Calculations on C10H14AgNO6S (P21) with r2SCAN+rVV10 yield an electrons per atom (filled shells, N 2p) of 4.1, a band centre from the valence band top (filled shells, N 2p) of -5.95 eV, an electrons per atom (filled shells, H 1s) of 0.5, a band centre from the valence band top (filled shells, H 1s) of -7.20 eV, an electrons per atom (filled shells, S 3p) of 1.3 and a band centre from the valence band top (filled shells, S 3p) of -7.48 eV.

With r2SCAN, we obtain for Sc5Pd2Au (I4/mcm) a states at Fermi level with spin-orbit coupling of 0.82 per eV per atom.

Calculations on GeNb2Mo2S8 (Cmce) with r2SCAN yield a formation energy of -1.01 eV/atom.

Calculations on DyMoC2 (Pnma) with r2SCAN yield a unscreened plasma energy of free electrons of 3.26 eV, a least unscreened plasma energy over polarisations of 2.74 eV, a lowest plasmon of 17.05 eV, a sunlight absorbed by an opaque piece of 49 %, a daylight through a 10 nm film of 26 % and a width of hyperbolic range of 0.00 eV.

With r2SCAN, we obtain for the (010) surface of CrSn2 (Fddd) (ending in half a plane of Cr2Sn2 over Sn, Sn, Cr2Sn2 and Sn) a work function of 4.23 eV.

Calculations on BiLa3K4S8 (R-3m) with r2SCAN+rVV10 yield a calculated band gap with spin-orbit coupling of 2.54 eV.

Calculations on LiY5Mo2O12 (Cm) with r2SCAN+U yield an electrons per atom (filled shells, Y 4d) of 1.2, a band centre from the valence band top (filled shells, Y 4d) of -3.74 eV, an electrons per atom (filled shells, Mo 4d) of 3.8, a band centre from the valence band top (filled shells, Mo 4d) of -3.93 eV, an electrons per atom (filled shells, O 2p) of 5.0 and a band centre from the valence band top (filled shells, O 2p) of -3.40 eV.

Calculations on niobium at the tungsten position (Nb_{W}) in double perovskite calcium magnesium tungstate with r2SCAN with HSE06 band edges yield an emission width at 300 K (electron capture at charge 0) of 0.63 eV.

Calculations on holes in the valence band of Cd4SeS3 (R3m) with HSE06+SOC yield a Seebeck coefficient at 300 K (doping 1e+18 per cm³) of 449 μV/K, a Seebeck coefficient at 300 K (doping 1e+19 per cm³) of 252 μV/K, a Seebeck coefficient at 300 K (doping 1e+20 per cm³) of 78 μV/K and a Seebeck coefficient at 300 K (doping 1e+21 per cm³) of 33 μV/K.

With r2SCAN+rVV10 with HSE06 band edges, we obtain for a magnesium-on-aluminum antisite (Mg_{Al}) in AlMg2AgSe4 (I-42m) (Δμ at the growth limit of lowest defect ΔH_f) (remark: further charges may be stable) a formation energy with Fermi level at valence band top (charge +1) of 2.03 eV, a formation energy with Fermi level at valence band top (charge 0) of 1.14 eV and a formation energy with Fermi level at valence band top (charge -1) of 1.90 eV.

With r2SCAN+rVV10, we obtain for cubic PbSe(100) covered by CrB-type NiB(010) a shortest distance across of 2.53 Å and an interface dipole of 0.95 eV.

Calculations on Fe2NiCl6 (Pnnm) with r2SCAN+U+rVV10 yield a largest atomic moment of 3.60 μB, a magnetisation of 0.00 T and a lead of parallel spins over the best other order of -33 meV per magnetic atom.

With r2SCAN+rVV10, we obtain for Ga2MgBa2As4 (C2/m) (300 K) a median speed (heat carriers along the best direction) of 1.5 km/s and a median lifetime (heat carriers along the best direction) of 4.7 ps.

Calculations on As vacancy in Mg2AsN3 (Cmc21) with r2SCAN with HSE06 band edges (remark: further charges may be stable) yield a zero phonon line (hole capture at charge -1) of 2.11 eV, a relaxation energy (hole capture at charge -1) of 0.79 eV, a mean phonon energy (hole capture at charge -1) of 54 meV, a classical barrier to nonradiative capture (hole capture at charge -1) of 0.55 eV, an emission peak if radiative (hole capture at charge -1) of 1.32 eV and an emission width at 300 K (hole capture at charge -1) of 0.55 eV.

With r2SCAN, we obtain for Hf3Co2Ni (Cmmm) a field gradient Vzz (Co) of -0.20 ×10²¹ V/m², a field gradient's asymmetry (Co) of 0.90, a quadrupole coupling size (Co) of 1.99 MHz, a highest NQR line (Co) of 0.388 MHz, a field gradient Vzz (Ni) of -0.45 ×10²¹ V/m² and a field gradient's asymmetry (Ni) of 0.02.

Calculations on AlGaZn2Ca (I-4m2) with r2SCAN yield a unscreened plasma energy of free electrons of 6.41 eV, a least unscreened plasma energy over polarisations of 5.82 eV, a lowest plasmon of 13.12 eV, a sunlight absorbed by an opaque piece of 37 %, a daylight through a 10 nm film of 20 % and a width of hyperbolic range of 0.00 eV.

With r2SCAN, we obtain for Na4RuH6 (R-3c) an electronic permittivity of 3.48, an ionic permittivity of 6.63, a refractive index of 1.87, a birefringence of 0.015, a reflectance below the gap of 0.091 and an electronic polarisability of 14.4 Å³ per formula unit.

Calculations on ZnRu3Sc2 (R-3m) with r2SCAN yield a plasma frequency of 4.17 eV, a rms Fermi velocity of 4.26 ×10⁵ m/s, a resistivity times mean free path of 12.8 ×10⁻¹⁶ Ω m², a lowest plasma frequency of 3.94 eV, a highest plasma frequency of 4.29 eV and a resistivity times mean free path along best axis of 11.9 ×10⁻¹⁶ Ω m².

With rVV10, we obtain for MoSSe (Cm) (under biaxial strain of +1.5% in the (100) plane) a calculated band gap of 0.64 eV. When MoSSe (P3m1) is measured, the band gap is 1.96 eV (film, 1 layer, 13 K, scanning tunnelling spectroscopy).

Calculations on CaY2Sc (R3m) with r2SCAN yield a resistivity times mean free path along worst axis of 39.5 ×10⁻¹⁶ Ω m² and a spin polarisation of current of -25 %.

Calculations on VZr11O24 (P1) with r2SCAN+U yield an electrons per atom (filled shells, Zr 4d) of 1.7, a band centre from the valence band top (filled shells, Zr 4d) of -4.29 eV, an electrons per atom (filled shells, V 3d) of 2.9, a band centre from the valence band top (filled shells, V 3d) of -3.23 eV, an electrons per atom (filled shells, O 2p) of 4.9 and a band centre from the valence band top (filled shells, O 2p) of -3.32 eV.

Calculations on Cmc21 Bi2SiO5(100) on I-42d ZnGeP2(100) with r2SCAN+rVV10 yield a work of separation of 1.46 J/m² and a shortest distance across of 1.82 Å.

With r2SCAN+rVV10, we obtain for tetragonal LaCuOSe(101) covered by tetragonal YSi2(103), fit 2 a shortest distance across of 2.26 Å and an interface dipole of 0.329 eV.

With r2SCAN+rVV10, we obtain for amorphous 37B2O3·42.5SiO2·20.5TiO2 (remark: a learned potential made the glass; this method failed its lab check; its conductivities tend to be low) a Allen-Feldman thermal conductivity at 300 K of 0.657 W/(m K) and a thermal diffusivity at 300 K of 0.369 mm²/s.

With r2SCAN, we obtain for the (10-10) facet of hexagonal nickel(II) telluride (Te termination above 2 Ni) a moment within spheres of topmost atoms (Ni) of 0.17 μB.

Calculations on FeMnSbO6 (P42nm) (600 K) with r2SCAN+U yield a lattice thermal conductivity within one 100 nm grain (a) of 7.2 W/(m K), a lattice thermal conductivity within one 100 nm grain (b) of 7.2 W/(m K) and a lattice thermal conductivity within one 100 nm grain (c) of 7.7 W/(m K).

Calculations on ZnSnSeTe (P63mc) with r2SCAN+rVV10 yield a lattice constant a of 4.061 Å, a lattice constant c of 16.65 Å, a density of 5.454 g/cm³ and a mean distance to the nearest neighbour of 2.628 Å.

With HSE06, we obtain for Cd2Mg2STe3 (Cm) a formation energy of -0.88 eV/atom.

With r2SCAN, we obtain for Fe7Mn2 (P-3m1) a volume of 12.5 Å³/atom.

With r2SCAN, we obtain for orthorhombic manganese germanium nitride (600 K) a frequency below which heat is carried (50%) of 77 cm-1 and a frequency below which heat is carried (90%) of 167 cm-1.

Calculations on Mn5CuSe8 (F-43m) with r2SCAN yield a bulk modulus of 68 GPa.

With PBEsol+SOC, we obtain for BiAg3Se4 (I-42m) a resistivity at 300 K (a) of 110 μΩ cm and a resistivity at 300 K (c) of 160 μΩ cm.